Calculated properties

rocksalt CdS was studied in AFQMC, where its mean atomic volume equals 20 A^3/atom. In the lab, CdS (F-43m) shows a volume of 24.81 Å³/atom (diffraction).
Within r2SCAN+rVV10, BaRhGe (space group P4/nmm) is found to have a volume-specific absorption cross-section σ$_{abs}$/V of a small sphere in H₂O (400–700 nm) of 20 μm²/μm³ and a volume-specific absorption cross-section σ$_{abs}$/V of a small sphere in H₂O (700–1350 nm) of 6.7 μm²/μm³.
MgSc2GeO6 (space group R3) was studied in MACE-MPA-0 (machine-learned potential), where its shear modulus (VRH average) equals 85.43 GPa, its Young's modulus (Voigt–Reuss–Hill average) equals 216.3 GPa, its elastic modulus C$_{11}$ equals 294.9 GPa, its elastic modulus C$_{12}$ equals 125.0 GPa, its elastic modulus C$_{13}$ equals 81.76 GPa and its elastic modulus C$_{33}$ equals 238.4 GPa.
Within r2SCAN+rVV10, NiSi$_3$P$_4$(101)/ZnO(11-20) is found to have a work of interfacial separation of 1.53 J/m², a closest atomic contact across the interface of 1.64 Å and an interface dipole potential step ΔV of 0.423 eV.
Within r2SCAN with HSE06 band edges, amorphous Al$_2$O$_3$ with a largely disordered BeRe overlayer (remark: a learned potential made the glass; doubtful) is found to have a Φ$_{Bp}$ of 4.347 eV.
Within r2SCAN, ScSeS (space group P-1) is found to have a K$_0$ of 57 GPa.
Within r2SCAN, La6PdAu (space group I4/mmm) is found to have a palladium electric field gradient (V$_{zz}$) of -6.23 ×10²¹ V/m², an EFG asymmetry parameter η at the Pd site of 0.00, an abs(C$_Q$) for Pd of 99.5 MHz and a highest-frequency Pd NQR line of 29.8 MHz.
NiCu$_2$P (space group R3m) was studied in r2SCAN, where its spectral reflectance R(λ) at 450 nm equals 44 %, its spectral reflectance R(λ) at 550 nm equals 50 %, its spectral reflectance R(λ) at 633 nm equals 58 % and its spectral reflectance R(λ) at 650 nm equals 59 %.
Within PBEsol, antiperovskite Ti$_3$InN (+1.5% uniaxial deformation along [001]) is found to have a mean atomic volume of 14 A^3/atom.
Within r2SCAN+rVV10, C4H10N2S (space group P21/c) is found to have a per-atom electron population of the occupied C(2p) states of 2.8, an occupied C 2p band center relative to the valence band maximum of -5.64 eV, a per-atom electron population of the occupied H(1s) states of 0.6, an occupied H 1s band center relative to the valence band maximum of -5.56 eV, a per-atom electron population of the occupied N(2p) states of 3.3 and an occupied N 2p band center relative to the valence band maximum of -5.21 eV.
Al$_5$P$_2$As$_2$Sb (space group R3m) was studied in r2SCAN, where its lattice parameter a equals 4.024 Å, its c equals 49.45 Å, its crystallographic density D$_x$ equals 3.366 g/cc and its avg. NN distance r$_{NN}$ equals 2.430 Å.
Within r2SCAN+rVV10, SbAs (space group R3m) is found to have a DOS at E$_F$ of 0.090 per eV per atom.
Within r2SCAN+rVV10, Ba$_3$SbP (space group Cmmm) is found to have a Fermi-level density of states g(E$_F$) in the presence of SOC of 0.006 per eV per atom.
A C dopant on an O site in Sc$_2$(SeO$_3$)$_3$ (space group P6$_3$/m) (12i site at (0.17, 0.75, 0.58)) was studied in r2SCAN with HSE06 band edges (remark: further charges may be stable), where its zero-phonon transition energy for hole capture by the q = 0 defect equals 2.86 eV, its reorganisation energy λ for hole capture by a centre of charge 0 equals 1.72 eV, its emission peak energy for radiative hole capture in charge state 0 equals 1.14 eV and its luminescence band width at 300 K for capture of a hole by the defect with charge 0 equals 0.78 eV.
sulvanite-type Cu$_3$NbSe$_4$ (600 K) was studied in r2SCAN, where its median MFP of heat-carrying phonons equals 43 nm, its median group speed of heat-conducting phonon modes equals 1.9 km/s and its median lifetime of the phonons responsible for heat conduction equals 20 ps.
ScIrAu$_2$ (space group P4/mmm) was studied in r2SCAN, where its G equals 68.0 GPa, its Young's modulus (Y) equals 181 GPa, its negative ratio of transverse to axial strain equals 0.33, its crystallographic density D$_x$ equals 15.8 g/cc, its bulk modulus equals 181 GPa and its universal anisotropy index A^U equals 0.61.
WTiSn$_2$Te$_8$ (space group C2/m) was studied in PBEsol, where its mean atomic volume equals 30 A^3/atom.
A disordered solid solution of Sr$_2$Cr$_{0.25}$Al$_{0.75}$TaO$_6$ (space group Fm-3m) was studied in HSE06, where its calculated energy band gap equals 4.4 eV.
In$_6$NP$_4$As (space group P3m1) (at p = 0.5 GPa) was studied in PET-OMat-S (machine-learned potential), where its lowest optical phonon frequency at Γ (imaginary shown as negative) equals 30.26 cm-1.
Within r2SCAN, a neutral Ag vacancy in La3AgSnS7 (space group P63) (Ag-rich) is found to have a formation energy of the unrelaxed defect of 1.67 eV.
A disordered solid solution of Sc$_{2.5}$Hf$_{2.5}$Ge$_4$ (space group Pnma) was studied in r2SCAN, where its mean atomic volume equals 19 A^3/atom.
The (100) facet of RbKSb₂S₄ (space group No. 5) (11.4 Å film) was studied in PBEsol, where its surface energy σ equals 0.2 J/m².
ZnGa2SnN4 (space group P-42m) (temperature: 300) was studied in r2SCAN, where its c-axis phonon thermal conductivity κ$_{ph}$ at T = 300 K (Boltzmann transport equation, r²SCAN meta-GGA) equals 75.01 W/m-K.
Within r2SCAN, Cs$_3$TaSeTe$_3$ (space group R3m) is found to have a lowest optical phonon frequency at Γ (imaginary shown as negative) of 28.28 cm-1.
Within r2SCAN and r2SCAN+rVV10, MgHgCd$_2$Se$_4$ (space group I-42m) is found to have a high-frequency dielectric constant of 6.50, an ε$_{ionic}$ of 4.57, an optical index n of 2.55, a birefringence of 0.011, a sub-bandgap reflectance of 0.190 and an α$_{el}$ of 34.5 Å³ per formula unit.
Within r2SCAN, TiNb$_5$C$_5$ (space group C2/m) is found to have an absorptive part of the interband relative permittivity at 0.5 eV of 54, an absorptive part of the interband relative permittivity at 0.75 eV of 40, an absorptive part of the interband relative permittivity at 1 eV of 33, an absorptive part of the interband relative permittivity at 1.25 eV of 29, an absorptive part of the interband relative permittivity at 1.5 eV of 22 and an absorptive part of the interband relative permittivity at 2 eV of 22.
GaAlSb$_2$ (space group P-4m2) (300 K) was studied in r2SCAN+rVV10, where its phonon frequency below which 50% of the heat is carried equals 36 cm-1 and its phonon frequency below which 90% of the heat is carried equals 77 cm-1.
BaCaPCl (space group R3m) was studied in r2SCAN+rVV10, where its calculated direct band gap equals 1.63 eV.
Within r2SCAN, BaZn$_3$(BO$_3$)$_2$F$_2$ (space group P-3) (300 K) is found to have a median MFP of heat-carrying phonons of 14 nm, a median group speed of heat-conducting phonon modes of 2.4 km/s and a median lifetime of the phonons responsible for heat conduction of 5.3 ps.
Conduction electrons in CdGa$_4$As$_4$Se (space group R3m) was studied in HSE06 + SOC, where its peak thermoelectric power factor per relaxation time at 300 K for a thermopower magnitude of 100 μV/K or more equals 0.98 ×10¹⁰ W/(m K² s) and its peak thermoelectric power factor per relaxation time at 600 K for a thermopower magnitude of 100 μV/K or more equals 2.7 ×10¹⁰ W/(m K² s).
Fm-3m Ag(110) on F-43m NiMnSb(110) was studied in r2SCAN+rVV10, where its work of interfacial separation equals 2.09 J/m², its closest atomic contact across the interface equals 2.57 Å and its work function of Ag minus that of NiMnSb equals -0.322 eV.
Within r2SCAN, Mg4Ir3Zn (space group I4/mmm) is found to have an abs(C$_Q$) for Zn of 8.75 MHz and a highest-frequency Zn NQR line of 2.62 MHz.